Crystal & Symmetry & System & Method & Remark & γ [mJ/(mol K²)] & measured \\
\hline
trigonal Sn₂VS₃Se₃ & P3m1 & under 1 GPa pressure & PBEsol+DMFT & - & 63.324 & - \\
tetragonal CaCoNiSi₂ & I-4m2 & keeping the CaCoNiGe₂ lattice & PBEsol+DMFT & - & 13.220 & - \\
cubic Na₂LaRuO₆ & Fm-3m & - & PBEsol+DMFT & - & 15.85 & - \\
rhombohedral Sc₂V₃Rh & R-3m & - & PBEsol+DMFT & - & 31.584 & - \\
hexagonal MnAl₆Ga₂ & P-62m & - & PBEsol+DMFT & - & 7.731 & - \\
rutile NbO₂ & - & - & PBEsol+DMFT & - & 4.227 & - \\
cubic MoCr₄Mg & F-43m & - & PBEsol+DMFT & - & 8.934 & - \\
rhombohedral V₃Cr₃Ge₂ & R32 & - & PBEsol+DMFT & - & 12.280 & - \\
orthorhombic CoFe & Pmma & - & PBEsol+DMFT & not the ground state & 15.718 & - \\
PtNi4Cu4 & I4/mmm & (100) surface, 7.6 Å film & PBEsol+DMFT & - & 79.632 & - \\
NbC & P63/mmc & - & PBEsol+DMFT & - & 2.318 & NbC (Fm-3m): Sommerfeld coefficient 3 mJ/(mol K²) (from the normal state's heat capacity, on a pressed powder) \\
hexagonal Cd₂WVN₄ & P-6m2 & keeping the Cd₂WMoN₄ lattice & PBEsol+DMFT & - & 17.808 & - \\
TiNbC & P-3m1 & P-3m1 order with 25% unlike pairs & PBEsol+DMFT & - & 9.486 & - \\
Fe5CoAl6 & Cmmm & - & PBEsol+DMFT & - & 79.69 & - \\
orthorhombic YRh₂B₂C & Fmmm & - & PBEsol+DMFT & - & 4.284 & - \\
hexagonal Hf₂FeN & P6₃/mmc & keeping the Hf₂GaN lattice & PBEsol+DMFT & - & 14.600 & - \\
monoclinic IrNiSe₄ & C2/m & - & PBEsol+DMFT & - & 5.988 & - \\
orthorhombic K₂PdS₂(1 0 0) surface & Immm & 9.0-Å-thick slab & PBEsol+DMFT & - & 2.245 & - \\
tetragonal V₂Fe₃Al & P4/mmm & - & PBEsol+DMFT & - & 28.848 & - \\
trigonal Mg₂NbO₃ & P-3m1 & keeping the Mg₂VO₃ lattice & PBEsol+DMFT & - & 2.682 & - \\
NbAl3 & Pm-3m & - & PBEsol+DMFT & - & 5.552 & - \\
RuIr2Co2 & P-3m1 & - & PBEsol+DMFT & - & 44.350 & - \\
orthorhombic CoPdPt & Imm2 & keeping the CoPdNi lattice & PBEsol+DMFT & - & 33.21 & - \\
AgCuV2O4 & P-6m2 & - & PBEsol+DMFT & - & 25.208 & - \\